[r2SCAN] chalcopyrite ZnSiAs₂: κph,a (300 K, r2SCAN BTE) = 22.60 W/(m·K), lattice thermal cond. κ_latt ∥ b (T = 300 K, r2SCAN, Boltzmann eq.) = 22.60 W/(m·K), c-axis lattice thermal conductivity at room temperature from the Boltzmann transport equation with r2SCAN = 20.96 W/(m·K), MFP below which phonons contribute 50% of κ_lat at room temperature (r²SCAN, BTE) = 256.2 nm, average lattice thermal conductivity κL at room temperature without isotope scattering (Boltzmann transport equation, r2SCAN) = 22.94 W/(m·K), Γ_4ph/Γ_total of heat-carrying phonons at room temperature (r2SCAN, BTE) = 9.3 % [experiment: thermal conductivity 14 W/(m K) (300 K)]
[r2SCAN] InGaN₂ in Pmc2₁: κph,a (300 K, r2SCAN BTE) = 87.44 W/(m·K), lattice thermal cond. κ_latt ∥ b (T = 300 K, r2SCAN, Boltzmann eq.) = 62.54 W/(m·K), c-axis lattice thermal conductivity at room temperature from the Boltzmann transport equation with r2SCAN = 70.17 W/(m·K), MFP below which phonons contribute 50% of κ_lat at room temperature (r²SCAN, BTE) = 272.7 nm, average lattice thermal conductivity κL at room temperature without isotope scattering (Boltzmann transport equation, r2SCAN) = 77.24 W/(m·K), Γ_4ph/Γ_total of heat-carrying phonons at room temperature (r2SCAN, BTE) = 5.0 %
[r2SCAN] MgCo₂O₄ in P2/m: κph,a (300 K, r2SCAN BTE) = 34.96 W/(m·K), lattice thermal cond. κ_latt ∥ b (T = 300 K, r2SCAN, Boltzmann eq.) = 47.10 W/(m·K), c-axis lattice thermal conductivity at room temperature from the Boltzmann transport equation with r2SCAN = 15.33 W/(m·K), MFP below which phonons contribute 50% of κ_lat at room temperature (r²SCAN, BTE) = 37.7 nm, average lattice thermal conductivity κL at room temperature without isotope scattering (Boltzmann transport equation, r2SCAN) = 32.11 W/(m·K), Γ_4ph/Γ_total of heat-carrying phonons at room temperature (r2SCAN, BTE) = 4.2 %
[r2SCAN] TiSn₂O₄ in P4₂/mbc: κph,a (300 K, r2SCAN BTE) = 2.13 W/(m·K), lattice thermal cond. κ_latt ∥ b (T = 300 K, r2SCAN, Boltzmann eq.) = 2.13 W/(m·K), c-axis lattice thermal conductivity at room temperature from the Boltzmann transport equation with r2SCAN = 5.69 W/(m·K), MFP below which phonons contribute 50% of κ_lat at room temperature (r²SCAN, BTE) = 24.1 nm, average lattice thermal conductivity κL at room temperature without isotope scattering (Boltzmann transport equation, r2SCAN) = 3.35 W/(m·K), Γ_4ph/Γ_total of heat-carrying phonons at room temperature (r2SCAN, BTE) = 13.5 %
[r2SCAN] breyite (CaSiO₃) in P-1: κph,a (300 K, r2SCAN BTE) = 2.83 W/(m·K), lattice thermal cond. κ_latt ∥ b (T = 300 K, r2SCAN, Boltzmann eq.) = 2.83 W/(m·K), c-axis lattice thermal conductivity at room temperature from the Boltzmann transport equation with r2SCAN = 2.82 W/(m·K), MFP below which phonons contribute 50% of κ_lat at room temperature (r²SCAN, BTE) = 19.1 nm, average lattice thermal conductivity κL at room temperature without isotope scattering (Boltzmann transport equation, r2SCAN) = 2.98 W/(m·K), Γ_4ph/Γ_total of heat-carrying phonons at room temperature (r2SCAN, BTE) = 6.6 % [experiment: thermal conductivity 2.5 W/(m K) (wollastonite), thermal conductivity 4.03 W/(m K) (wollastonite, polycrystal, 298 K, mineral aggregate, average over orientations)]
[r2SCAN] La₂MoO₆ in I4₁/acd: κph,a (300 K, r2SCAN BTE) = 3.46 W/(m·K), lattice thermal cond. κ_latt ∥ b (T = 300 K, r2SCAN, Boltzmann eq.) = 3.46 W/(m·K), c-axis lattice thermal conductivity at room temperature from the Boltzmann transport equation with r2SCAN = 2.43 W/(m·K), MFP below which phonons contribute 50% of κ_lat at room temperature (r²SCAN, BTE) = 10.9 nm, average lattice thermal conductivity κL at room temperature without isotope scattering (Boltzmann transport equation, r2SCAN) = 3.13 W/(m·K), Γ_4ph/Γ_total of heat-carrying phonons at room temperature (r2SCAN, BTE) = 6.2 %
[r2SCAN] HfOSe in P2₁3: κph,a (300 K, r2SCAN BTE) = 7.93 W/(m·K), lattice thermal cond. κ_latt ∥ b (T = 300 K, r2SCAN, Boltzmann eq.) = 7.93 W/(m·K), c-axis lattice thermal conductivity at room temperature from the Boltzmann transport equation with r2SCAN = 7.93 W/(m·K), MFP below which phonons contribute 50% of κ_lat at room temperature (r²SCAN, BTE) = 57.9 nm, average lattice thermal conductivity κL at room temperature without isotope scattering (Boltzmann transport equation, r2SCAN) = 8.11 W/(m·K), Γ_4ph/Γ_total of heat-carrying phonons at room temperature (r2SCAN, BTE) = 2.9 %
[r²SCAN+rVV10] FeGa2Se4 in P-3m1 (remark: without scattering by spins): κph,a (300 K, r2SCAN BTE) = 4.98 W/(m·K), lattice thermal cond. κ_latt ∥ b (T = 300 K, r2SCAN, Boltzmann eq.) = 4.98 W/(m·K), c-axis lattice thermal conductivity at room temperature from the Boltzmann transport equation with r2SCAN = 0.93 W/(m·K), average lattice thermal conductivity κL at room temperature without isotope scattering (Boltzmann transport equation, r2SCAN) = 3.67 W/(m·K), vdW-corrected r2SCAN phonon thermal conductivity κph in the direction of best heat conduction at room temperature = 5.0 W/(m·K)
[r2SCAN] CoMn2O4 in I41/amd (remark: without scattering by electrons or spins): κph,a (300 K, r2SCAN BTE) = 17.27 W/(m·K), lattice thermal cond. κ_latt ∥ b (T = 300 K, r2SCAN, Boltzmann eq.) = 17.27 W/(m·K), c-axis lattice thermal conductivity at room temperature from the Boltzmann transport equation with r2SCAN = 10.64 W/(m·K), average lattice thermal conductivity κL at room temperature without isotope scattering (Boltzmann transport equation, r2SCAN) = 15.06 W/(m·K), largest principal value of the r2SCAN BTE lattice thermal conductivity tensor at room temperature = 17.27 W/(m·K)
[r²SCAN+rVV10] Mo2TcSe3I in P-1: κph,a (300 K, r2SCAN BTE) = 7.31 W/(m·K), lattice thermal cond. κ_latt ∥ b (T = 300 K, r2SCAN, Boltzmann eq.) = 7.39 W/(m·K), c-axis lattice thermal conductivity at room temperature from the Boltzmann transport equation with r2SCAN = 6.99 W/(m·K), MFP below which phonons contribute 50% of κ_lat at room temperature (r²SCAN, BTE) = 126.7 nm, average lattice thermal conductivity κL at room temperature without isotope scattering (Boltzmann transport equation, r2SCAN) = 7.31 W/(m·K), Γ_4ph/Γ_total of heat-carrying phonons at room temperature (r2SCAN, BTE) = 1.6 %
[r2SCAN] KYSiS₄ in P2₁: κph,a (300 K, r2SCAN BTE) = 1.50 W/(m·K), lattice thermal cond. κ_latt ∥ b (T = 300 K, r2SCAN, Boltzmann eq.) = 1.43 W/(m·K), c-axis lattice thermal conductivity at room temperature from the Boltzmann transport equation with r2SCAN = 0.66 W/(m·K), MFP below which phonons contribute 50% of κ_lat at room temperature (r²SCAN, BTE) = 14.8 nm, average lattice thermal conductivity κL at room temperature without isotope scattering (Boltzmann transport equation, r2SCAN) = 1.18 W/(m·K), Γ_4ph/Γ_total of heat-carrying phonons at room temperature (r2SCAN, BTE) = 10.1 %
[r2SCAN] KNaSnSi3As6 in P-1: κph,a (300 K, r2SCAN BTE) = 0.85 W/(m·K), lattice thermal cond. κ_latt ∥ b (T = 300 K, r2SCAN, Boltzmann eq.) = 0.76 W/(m·K), c-axis lattice thermal conductivity at room temperature from the Boltzmann transport equation with r2SCAN = 0.34 W/(m·K), MFP below which phonons contribute 50% of κ_lat at room temperature (r²SCAN, BTE) = 3.0 nm, average lattice thermal conductivity κL at room temperature without isotope scattering (Boltzmann transport equation, r2SCAN) = 0.67 W/(m·K), Γ_4ph/Γ_total of heat-carrying phonons at room temperature (r2SCAN, BTE) = 21.7 %